DFT results

formula & space group & case & theory & remark & result & measured \\
\hline
Hf$_{4}$GaC$_{2}$Bi & No. 187 & - & DFT-r2SCAN & - & electronic DOS at the Fermi energy 0.26 per eV per atom & - \\
Ca2PdIrIn & Pmmm & - & DFT-PBEsol & - & average volume per atom 22.0 Å3/atom & - \\
Li4RhH5 & I4/mmm & - & r2SCAN+SOC & The undoped crystal's own electrons and holes change the coefficient by 10 μV/K or more up to 10²¹ per cm³ at 300 K, up to 10²¹ at 600 K and up to 10²¹ at 900 K, and the second set's often at heavier doping and lower temperature too. Those values, of which some even have their sign reversed, hang on the overlap, and on giving electrons and holes the same relaxation time. r2SCAN can close a real gap & 300 K conductivity-to-relaxation-time ratio (undoped) 370 ×10¹⁸ per Ω m s; 600 K conductivity-to-relaxation-time ratio (undoped) 370 ×10¹⁸ per Ω m s; 900 K conductivity-to-relaxation-time ratio (undoped) 370 ×10¹⁸ per Ω m s & - \\
V$_{3}$TeI$_{4}$Cl$_{3}$ & No. 8 & - & r2SCAN+U+rVV10 shifted to the HSE06 gap & - & computed optical absorption onset relative to E$_{g}$ 0.02 eV; direct optical absorption onset E$_{onset}$ at 10 μm⁻¹ 1.34 eV; optical absorption coefficient for vertical transitions at a wavelength of 589 nm 19 per μm; ideal solar cell efficiency η (thickness L = 0.5 μm, direct absorption) 32.4 % & - \\
U$_{2}$SbO$_{2}$ & No. 139 & - & DFT-r2SCAN & - & Im ε$_{inter}$ at ħω = 3 eV 8.2; Im ε$_{inter}$ at ħω = 5 eV 7.0 & - \\
CrNdOS$_{2}$ & No. 12 & - & DFT-r2SCAN & - & K$_{0}$ 116 GPa & - \\
C$_{13}$H$_{21}$Cl$_{2}$Ir & No. 2 & - & r2SCAN+rVV10 & - & number of 5d electrons per iridium atom in filled states 7.3; band center ε_5d − E$_{VBM}$ of occupied Ir states -1.94 eV; number of 2p electrons per carbon atom in filled states 3.2; number of 1s electrons per hydrogen atom in filled states 0.6; band center ε_1s − E$_{VBM}$ of occupied H states -4.96 eV; number of 3p electrons per chlorine atom in filled states 5.5 & - \\
AuNbF10 & P-1 & - & r2SCAN+rVV10 & - & zz component of the Nb electric-field-gradient tensor in its principal axis system -11.7 ×10²¹ V/m²; EFG asymmetry (Nb) 0.64; magnitude of C$_{Q}$(Nb) 90.2 MHz; frequency of the uppermost Nb NQR line 14.5 MHz & - \\
MnThPo$_{3}$ & No. 63 & - & r2SCAN+rVV10 & - & magnetic moment 0.00 μB/atom & - \\
Fr2KTmCl6 & Fm-3m & - & r2SCAN+rVV10 & 4f levels left out & E above hull 0.0 meV per atom; D$_{calc}$ 4.29 g/cm³; energy of formation including the spin-orbit interaction -2.533 eV atom⁻¹ & - \\
C16H12AgClN2O4S & P-1 & - & r2SCAN+rVV10 & - & average volume per atom 10.8 Å3/atom & - \\
Be4NiO5 & Pmn21 & - & r2SCAN+U & - & shear modulus G 145.5 GPa; Young's modulus of elasticity 357 GPa & - \\
Ga$_{3}$CrTi$_{4}$ & No. 140 & - & DFT-r2SCAN & - & K$_{0}$ 120 GPa & - \\
AuKCs$_{2}$F$_{6}$ & No. 225 & - & DFT-r2SCAN & - & modulus of the Au atomic spin moment with SO coupling 1.00 μ_B & - \\
Hg$_{2}$SbAs$_{2}$P & No. 4 & - & DFT-HSE06 & - & computed bandgap energy 0.75 eV & - \\
Mo$_{2}$MgO$_{5}$ & No. 63 & chlorine-on-oxygen substitution (next to 1 Mg and 3 Mo), 1 in 30 & r2SCAN+D3(BJ)-ATM & doubtful: the cells may differ in a second way, such as a distortion that only some of them made, so their differences needn't come from the stated change & electronic density of states near the Fermi level (within about 0.4 eV) 0.313 states/eV per atom & - \\
Si-Te-Ge glass (37 at.% Te and 19 at.% Ge, balance Si) & - & - & r2SCAN+rVV10 & a learned potential made the glass & site-averaged Ge Born charge 0.94 e; site-averaged Si Born charge 0.67 e; site-averaged Te Born charge -1.31 e & - \\
Ru$_{6}$VTa$_{5}$ & No. 71 & - & DFT-r2SCAN & - & average Ta Bader charge 1.24 e; average V Bader charge 0.92 e; average Ru Bader charge -1.19 e & - \\
SnP$_{3}$O$_{9}$ & No. 149 & - & DFT-r2SCAN & - & electron polaron coupling constant α 5.93; Fröhlich coupling constant α for holes 34.1; average longitudinal optical (LO) phonon energy 46 meV & - \\
Ba12MgAu5 & Immm & - & DFT-r2SCAN & - & saturation magnetization 0.016 T; P(E$_{F}$) 1 % & - \\
SmNiGa & Pnma & - & DFT-r2SCAN & - & shortest Ni–Ga distance 2.51 Å; shortest Sm–Ni distance 2.82 Å & - \\
NiCrP & No. 62 & dilute solid solution of manganese & DFT-r2SCAN & it replaces Cr & solution energy at the solubility limit -0.04 eV; volume change 0.5 Å³ per solute atom; impurity magnetic moment 3.5 μ_B & - \\
Na3Sn2ClF6 & R-3c & - & DFT-r2SCAN & - & single-crystal elastic constant C11 43.1 GPa; single-crystal elastic constant C12 22.3 GPa; single-crystal elastic constant C13 11.3 GPa; single-crystal elastic constant C33 35.8 GPa; single-crystal elastic constant C44 11.2 GPa; single-crystal elastic constant C14 -0.4 GPa & - \\
BiCa$_{2}$F & No. 14 & electron carriers & r2SCAN+SOC & The undoped crystal's own electrons and holes change the coefficient by 10 μV/K or more up to 10¹⁸ per cm³ at 900 K, and the second set's often at heavier doping and lower temperature too. Those values hang on the gap, and on giving electrons and holes the same relaxation time. r2SCAN usually makes a gap too narrow & (S²σ/τ)_max at room temperature subject to abs(S) ≥ 100 μV/K 6.6 ×10¹⁰ W/(m K² s) & - \\
Rb2CaSnTe4 & I-42m & - & DFT-HSE06 & doubtful & hole effective mass m$_{h}$* harmonically averaged over directions 1.153 m0 & - \\
magnesium orthosilicate & No. 36 & - & DFT-PBEsol & without LO-TO splitting & highest Γ-point phonon frequency 875 cm-1 & Mg2SiO4 (Fd-3m): highest zone-centre phonon = 834 cm⁻¹ (Raman) \\
Zn$_{5}$STe$_{4}$ & No. 44 & - & DFT-PBEsol & - & lowest ω$_{opt}$(Γ) (< 0 if imaginary) 43.37 cm-1 & - \\
Sn$_{3}$ZnTi$_{12}$ & No. 47 & - & DFT-r2SCAN & - & d$_{NN}$(Ti–Ti) 2.45 Å; shortest Ti–Zn distance 2.84 Å; shortest Ti–Sn distance 2.89 Å & - \\
CrZrSi$_{4}$C$_{6}$ & No. 25 & -3% uniaxial strain along [001], other dimensions held & PBEsol+DMFT & - & highest long-lived on-site d-electron moment in the paramagnetic (PM) phase 0.735 μ_B; max. instantaneous d moment 2.012 μ_B; quasiparticle mass enhancement 1/Z 1.664 & - \\
InCa & No. 139 & - & r2SCAN+rVV10 & - & shear modulus G 25 GPa; Young's modulus of elasticity 62 GPa & - \\
ilmenite-type zinc metagermanate & - & - & DFT-r2SCAN & - & hole Fröhlich coupling constant 4.1; Fröhlich α for electrons 1.2 & - \\
Li2Zn3Ti6O16 & P21 & (101) surface & DFT-r2SCAN & - & specific surface energy 1.01 J/m2 & - \\